[r2SCAN+rVV10] Bi3SbTe6 (space group #11): lowest optical vibration = 14 cm⁻¹, highest vibration at Γ, with the longitudinal shift = 165 cm⁻¹
[r²SCAN] Ti4Fe3Pt (space group #123): net moment = 0.22 μB per atom
[r²SCAN] NiMn2N2 (space group C2/m): field gradient Vzz (Ni) = -4.48 ×10²¹ V/m², field gradient's asymmetry (Ni) = 0.66, quadrupole coupling size (Ni) = 17.5 MHz, highest NQR line (Ni) = 9.37 MHz
[GGA-PBEsol] AuCu3O2 (space group #3): transverse speed of sound in a polycrystal = 0.804 km/s, elastic Debye temperature = 114.5 K
[rVV10] ZrN2O6F2 (space group P-3m1): lowest optical phonon at the zone centre (negative if imaginary) = -82.14 cm⁻¹
[HSE06 with spin–orbit coupling] Ag4CdGe2S7 (space group Cc), electrons: highest power factor over relaxation time (300 K) = 1.8 ×10¹⁰ W/(m K² s), highest power factor over relaxation time (600 K) = 4.9 ×10¹⁰ W/(m K² s), highest power factor over relaxation time (900 K) = 8.4 ×10¹⁰ W/(m K² s)
[r2SCAN with HSE06's shift] amorphous La36Hf35Zr29 oxynitride with 20% N (remark: a learned potential made the glass): calculated Tauc gap = 3.70 eV, refractive index at 633 nm = 2.227
[r²SCAN] Y3MgO (space group Pm-3m): strongest Raman line efficiency = 0 ×10⁻⁹ per cm per sr, total Raman efficiency = 0 ×10⁻⁹ per cm per sr
[r2SCAN+rVV10] AgPb4O4Cl (space group P4/n) (remark: without LO-TO splitting): top optical phonon = 555 cm⁻¹
[HSE] C13H8N4O (space group P-1): calculated least direct gap = 4.25 eV, calculated band gap with spin-orbit coupling = 4.22 eV
[r²SCAN] Mg4HfPd15 (space group #123): states at Fermi level with spin-orbit coupling = 0.79 per eV per atom
[r2SCAN+rVV10 with HSE06 band edges] orthorhombic Mo2C (101)/rhombohedral BaNiF6 (11-20) (remark: this method failed a lab check: a barrier's change between two metals on one substrate): electron barrier = 0.50 eV, hole barrier = 3.49 eV
[HSE] Cd2SnO4 (space group #55): lattice constant a = 5.568 Å, lattice constant b = 9.969 Å, lattice constant c = 3.194 Å [lab value: a = 5.546, b = 9.888, c = 3.193 Å (diffraction, on the paper's own axes)]
[r²SCAN] Ti2BN (space group #63), (001)-oriented surface, 4.5 Å thick layer: density of states within about 0.2 eV of the Fermi level = 0.441 states/eV per atom
[GGA-PBEsol] WVN (space group P3m1): resistivity at 300 K = 21.5 μΩ cm
[r2SCAN with spin–orbit coupling] AuPSe (space group #29): valence spin splitting = 10 meV, conduction spin splitting = 40 meV
[HISS+SOC] Sr2Cu2HfSe5 (space group #12): calculated smallest direct gap = 1.314 eV
[r²SCAN] La2Au2Zn (space group C2/m): energy of formation = -0.76 eV per atom
[r2SCAN+U shifted to the HSE06 gap] U6O11 (space group #8): refractive index at long wavelengths = 3.13, electronic permittivity = 9.78, refractive index at 589 nm = 2.06, birefringence at long wavelengths = 1.342, birefringence at 589 nm = 0.664, onset of direct absorption at 1 per μm = 0.71 eV
[HSE06 with spin–orbit coupling] Zr2NiRuBi2 (space group #122): undoped conductivity over relaxation time (a, 600 K) = 0.0090 ×10¹⁸ per Ω m s, undoped conductivity over relaxation time (a, 900 K) = 0.16 ×10¹⁸ per Ω m s, undoped conductivity over relaxation time (c, 600 K) = 0.0063 ×10¹⁸ per Ω m s, undoped conductivity over relaxation time (c, 900 K) = 0.10 ×10¹⁸ per Ω m s
[DD-RSH-CAM] Cu4Zr7S16 (space group R3m), S vacancy, site 9b at 0.17 0.83 0.02 (remark: further charges may be stable): transition level above valence band (+2/+1) = 1.29 eV, transition level below conduction band (+2/+1) = 0.03 eV, transition level above valence band (+1/0) = 1.32 eV, transition level below conduction band (+1/0) = 0.00 eV
[r2SCAN+rVV10] Ba8AuP5 (space group #82): electron mass (in the ab plane) = 10 m_e, electron mass (along c) = 0.47 m_e
[r²SCAN] ThCr2Si2-type SmCo2Si2: nearest neighbours (Co–Si) = 2.26 Å, nearest neighbours (Sm–Si) = 3.04 Å
[r²SCAN] Ba2CaGa3Sn4 (space group #115): plasma frequency = 3.74 eV, rms Fermi velocity = 5.82 ×10⁵ m/s, resistivity times mean free path = 22.7 ×10⁻¹⁶ Ω m², lowest plasma frequency = 3.42 eV, highest plasma frequency = 3.89 eV, resistivity times mean free path along best axis = 21.6 ×10⁻¹⁶ Ω m²